r²SCAN gives trigonal Li13Sn5 [P-3m1, no. 164] a mean atomic volume of 18.0 Å³/atom. In the lab, Li13Sn5 (P-3m1) shows a volume of 18.20 Å³/atom (diffraction).
r²SCAN gives monoclinic Cu3ZrF13 [Cm, no. 8] a mean atomic volume of 13.4 Å³/atom.
GFN1-xTB (tight binding) gives trigonal InAsAlP3 [P3m1, no. 156] a mean atomic volume of 22.2 Å³/atom.
PET-OMAD-S (machine-learned potential) gives cubic HfNiGe [F-43m, no. 216] a mean atomic volume of 16.2 Å³/atom.
r²SCAN predicts that tetragonal RbNi(CN)2Cl [I4/mmm, no. 139] has a mean atomic volume of 19.5 Å³/atom.
r²SCAN predicts that orthorhombic Lu2YPt2 [Pnma, no. 62] has a mean atomic volume of 23.7 Å³/atom.
r2SCAN+rVV10 gives rock-salt CeP a mean atomic volume of 25.6 Å³/atom. In experiments on CeP (Fm-3m), the volume is 25.63 Å³/atom (diffraction).
r2SCAN+rVV10 predicts that orthorhombic LiCuNb2Se4 [Pnnm, no. 58] has a mean atomic volume of 17.6 Å³/atom.
r2SCAN+U+rVV10 gives monoclinic Mn2O3 [C2/c, no. 15] a mean atomic volume of 10.3 Å³/atom. Experiment gives Mn2O3 (Ia-3) a volume of 10.44 Å³/atom (diffraction).
r²SCAN predicts that rhombohedral Na4Nb3SbO12 [R3c, no. 161] has a mean atomic volume of 11.8 Å³/atom.
r²SCAN predicts that hexagonal YBiCl6 [P-6, no. 174] has a mean atomic volume of 25.2 Å³/atom.
r2SCAN+U predicts that rhombohedral BeNiCo3O8 [R3m, no. 160] has a mean atomic volume of 9.0 Å³/atom.
r²SCAN gives RbLu2F7 [Cmmm] a mean atomic volume of 14.9 Å³/atom.
DFT-LDA gives tetragonal VMoC [I-4m2, no. 119] a mean atomic volume of 11.4 Å³/atom.
r²SCAN gives NH4I7 [R3m] a mean atomic volume of 34.4 Å³/atom.
r²SCAN predicts that rhombohedral K2Pd3O4 [R-3m, no. 166] has a mean atomic volume of 17.9 Å³/atom.
GGA-PBE predicts that Heusler LiPd2Ge (uniaxially strained by -1% along [001]) has a mean atomic volume of 14.1 Å³/atom.
GGA-PBE gives TiNbC2 [P4/mmm] a mean atomic volume of 10.8 Å³/atom.
r²SCAN predicts that tetragonal LaOs2Al2B [P4/mmm, no. 123] has a mean atomic volume of 16.9 Å³/atom.
GGA-PBEsol predicts that tetragonal TiRu2 [I4/mcm, no. 140] has a mean atomic volume of 14.5 Å³/atom.
r2SCAN+rVV10 predicts that tetragonal Cs2Ti2GeO7 [P-421m, no. 113] has a mean atomic volume of 18.9 Å³/atom.
GGA-PBEsol gives trigonal BeH2 [P3121, no. 152] a mean atomic volume of 7.2 Å³/atom. When BeH2 (Ibam) is measured, the volume is 8.09 Å³/atom (diffraction).
r2SCAN+rVV10 gives Rb2SiP2 [Ibam] a mean atomic volume of 29.2 Å³/atom.
r2SCAN+rVV10 gives monoclinic Sr2Cd2SbAs2 [C2/m, no. 12] a mean atomic volume of 27.7 Å³/atom.
r2SCAN+rVV10 gives orthorhombic LiBiSb2 [Cmmm, no. 65] a mean atomic volume of 26.4 Å³/atom.
PET-OMat-S (machine-learned potential) predicts that half-Heusler ScNiSb (under biaxial strain of +1% in the (111) plane) has a mean atomic volume of 19.2 Å³/atom.
EAM (force field) predicts that Ag has a mean atomic volume of 17.1 Å³/atom. In the lab, Ag (Fm-3m) shows a volume of 17.05 Å³/atom (293 K, diffraction).
r²SCAN gives CaRuBH [P4/nmm] a mean atomic volume of 14.7 Å³/atom.
r2SCAN+rVV10 gives orthorhombic CdCoTe2 [Pmc21, no. 26] a mean atomic volume of 30.0 Å³/atom.
r2SCAN+rVV10 gives orthorhombic CaSiP2 [Fdd2, no. 43] a mean atomic volume of 21.6 Å³/atom.
PET-OMAD-S (machine-learned potential) gives cassiterite (SnO2) (external pressure of 1.5 GPa) a mean atomic volume of 12.1 Å³/atom. When SnO2 (P42/mnm) at ambient pressure is measured, the volume is 11.97 Å³/atom (diffraction).
r²SCAN gives tetragonal In2ThO4 [P4/mmm, no. 123] a mean atomic volume of 16.9 Å³/atom.